First-principles data

When Bi4Ge3O12 (I-43d) is measured, the highest zone-centre phonon is 816 cm⁻¹ (cubic eulytite, single crystal, 300 K, polarized Raman). DFT-r2SCAN gives eulytine-type bismuth germanate (remark: without LO-TO splitting) a highest zone-center phonon frequency of 814 cm⁻¹.